{"formula": "MgNiSn", "sg": "P4/nmm", "xc": "r²SCAN", "formation energy from the elements [eV atom⁻¹]": -0.23}
{"formula": "BiHo₆O₁₂", "sg": "R3̄", "xc": "r²SCAN", "formation energy from the elements [eV atom⁻¹]": -3.31}
{"formula": "Al₂Ge₄O₉", "sg": "R3", "xc": "HSE06", "formation energy from the elements [eV atom⁻¹]": -2.03}
{"formula": "InGaSb4", "sg": "P3m1", "xc": "r2SCAN+rVV10", "formation energy from the elements [eV atom⁻¹]": -0.11}
{"formula": "Na₂(H₂SeO₃)(SeO₄)·H₂O", "sg": "Cmc2₁", "xc": "r²SCAN", "formation energy from the elements [eV atom⁻¹]": -1.18}
{"formula": "AlBNAs", "sg": "Pmm2", "xc": "GGA-PBEsol", "formation energy from the elements [eV atom⁻¹]": -0.28}
{"formula": "AlZnSc₂", "sg": "Fm3̄m", "xc": "r²SCAN", "formation energy from the elements [eV atom⁻¹]": -0.45}
{"formula": "RbFeCrTe3", "sg": "P21/m", "xc": "r2SCAN+rVV10", "formation energy from the elements [eV atom⁻¹]": -0.58}
{"formula": "C₁₃H₁₉NO₆", "sg": "P2₁", "xc": "r2SCAN+rVV10", "formation energy from the elements [eV atom⁻¹]": -0.36}
{"formula": "barium metasilicate", "sg": "Pnma", "xc": "r2SCAN+rVV10", "formation energy from the elements [eV atom⁻¹]": -3.27, "observed": "BaSiO3 (P212121): formation enthalpy -3.375 eV/atom (298 K, calorimetry)"}
{"formula": "Pb₂Te₇O₁₆", "sg": "C2", "xc": "PBE0", "formation energy from the elements [eV atom⁻¹]": -0.97}
{"formula": "Nd2(C2H10N2)(SO4)4", "sg": "P-1", "xc": "r2SCAN+D4", "formation energy from the elements [eV atom⁻¹]": -1.49}
{"formula": "Pb2Cd3SeTe4", "sg": "I4mm", "xc": "r2SCAN-L", "remark": "doubtful: it includes the strain energy of another functional's geometry", "formation energy from the elements [eV atom⁻¹]": -0.43}
{"formula": "In₂Hg₃Se₆", "sg": "R3", "xc": "r2SCAN+rVV10", "formation energy from the elements [eV atom⁻¹]": -0.44}
{"formula": "half-Heusler CuMgSb", "sg": "F4̄3m", "xc": "r²SCAN", "formation energy from the elements [eV atom⁻¹]": -0.34}
{"formula": "CaC2-type lutetium dicarbide", "xc": "MACE-MPA-0 (a learned potential that was trained on PBE), at its own relaxed structure and not DFT's", "formation energy from the elements [eV atom⁻¹]": -0.18, "observed": "formation enthalpy -117 kJ/mol, or -0.404 eV/atom (298 K)"}